Calculated properties

r²SCAN predicts that β-TaON (P21/c) has a bulk modulus of 292 GPa.
r²SCAN+U+rVV10 predicts that Mn2HfSi2O9 (Cm) has a bulk modulus of 75 GPa.
GGA-PBEsol predicts that Ge2Ru (C2/m) has a bulk modulus of 162 GPa.
r²SCAN predicts that Cu3PSe4 (Pmn21) has a bulk modulus of 72 GPa.
r²SCAN+rVV10 gives CuIrLiRhSn2Zr2 (P-4m2) a bulk modulus of 159 GPa.
r²SCAN gives HfPtZn2 (Cmcm) a bulk modulus of 144 GPa.
r²SCAN predicts that Al2Ir3Zn (P4/mmm) has a bulk modulus of 245 GPa.
HSE predicts that calcium metatantalate (P4/mmm) has a bulk modulus of 224 GPa.
r²SCAN gives Al6GeW (Pm-3) a bulk modulus of 125 GPa.
BEEF-vdW gives ZrB12 (Fm-3m) a bulk modulus of 233 GPa. When ZrB12 (Fm-3m) is measured, the bulk modulus is 234 GPa (from elastic constants measured at low temperature).
r²SCAN predicts that La2Pt3 (Immm) has a bulk modulus of 108 GPa.
r²SCAN+rVV10 gives LaI (P63/mmc) a bulk modulus of 48 GPa.
r²SCAN+rVV10 gives chalcopyrite zinc tin diarsenide a bulk modulus of 65 GPa.
PET-MAD-S 1.6 (machine-learned potential) predicts that Cd3MgSeTe3 (Pmm2) has a bulk modulus of 39 GPa.
r²SCAN gives Ni2S4V (Imma) a bulk modulus of 86 GPa.
r²SCAN+U gives MgMnO8P2Sr (P-1) a bulk modulus of 81 GPa.
r²SCAN predicts that CuHfInS4 (Imma) has a bulk modulus of 82 GPa.
GGA-PBEsol predicts that Cu4Ge2S3Se5Zn2 (P1) has a bulk modulus of 74 GPa.
GGA-PBEsol predicts that GaNSc3 (P63/mmc) has a bulk modulus of 90 GPa.
r²SCAN predicts that Al5Co2Sr (Immm) has a bulk modulus of 63 GPa.
MACE-MPA-0 (machine-learned potential) predicts that FeNi6Pd2 (C2/m) has a bulk modulus of 192 GPa.
r²SCAN+rVV10 gives In3Se4S (R-3m) a bulk modulus of 32 GPa.
r²SCAN predicts that Ni5U (F-43m) has a bulk modulus of 189 GPa.
r²SCAN gives 8H perovskite Ba4NaO12Ru3 a bulk modulus of 102 GPa.